Calculated properties

| formula | symmetry | system | measured | functional | remark | result |
|---|---|---|---|---|---|---|
| Mn2AlB2 MAB phase | Cmmm, No. 65 | - | ordered moment 0.71 μB (for Mn, 1.6 K, neutron powder diffraction) | HSEsol | doubtful: the run may have ended in a false, metastable or unconverged electronic or spin state | density of states within about 0.2 eV of the Fermi level 0.104 states/eV per atom; spin polarisation near the Fermi level 99.56 %; largest spin moment on one atom 0.612 μB |
| hcp Co | P63/mmc, No. 194 | sheared by +3% between the [1-100] and [0001] axes | unstrained Co (P63/mmc): ordered moment 1.72 μB (for Co, 0 K, neutron diffraction) | LDA (VWN) | - | density of states within about 0.2 eV of the Fermi level 0.892 states/eV per atom; mean Fermi velocity 3.373 10⁵ m/s; spin polarisation near the Fermi level -57.16 %; largest spin moment on one atom 1.592 μB |
| cubic MgPd2Ga(110) surface | Fm-3m, No. 225 | film 6.5 angstroms in thickness | - | r2SCAN-L | - | density of states within about 0.2 eV of the Fermi level 0.410 states/eV per atom |
| rock-salt TaC | Fm-3m | - | plasma energy 7.9 eV (fit to optical phase data) | N12 | - | density of states within about 0.2 eV of the Fermi level 0.304 states/eV per atom; mean Fermi velocity 9.707 10⁵ m/s; Drude plasma energy (mean over directions) 8.392 eV; resistivity times mean free path, ρλ (mean over directions) 6.866 10⁻¹⁶ Ω m² |
| tetragonal Ti2SiC | P4/mmm, No. 123 | uniaxial strain ∥ [100]: +1% | - | MS1 | - | density of states within about 0.2 eV of the Fermi level 0.152 states/eV per atom; mean Fermi velocity 4.124 10⁵ m/s; energy relative to the unstrained cell 0.983 meV/atom; uniaxial stress, positive in tension 2.402 GPa |
| tetragonal WCu4Al3 | P4/mmm, No. 123 | - | - | HSE12+SOC | doubtful: it relaxed to a cell whose proportions differ from the given one's by over 8% | density of states within about 0.2 eV of the Fermi level 0.116 states/eV per atom |